DFT results

MgV4O5 (I4/m), transition: Néel by HSE06 fit to orders, Monte Carlo -> T_N (HSE06, fit to magnetic configurations) 260 K
Ba4Mn2Ti2O11 (P42/mmc), transition: Néel by HSE06 fit to orders, Monte Carlo -> T_N (HSE06, fit to magnetic configurations) 89 K
orthorhombic YFeO3 by HSE06 fit to orders, Monte Carlo (remark: classical, and 682 K with the quantum factor) -> T_N (HSE06, fit to magnetic configurations) 487 K [experiment: Néel temperature 640 K]
LiNbO3-type FeInO3 (R3c), transition: Néel by HSE06 fit to orders, Monte Carlo -> T_N (HSE06, fit to magnetic configurations) 404 K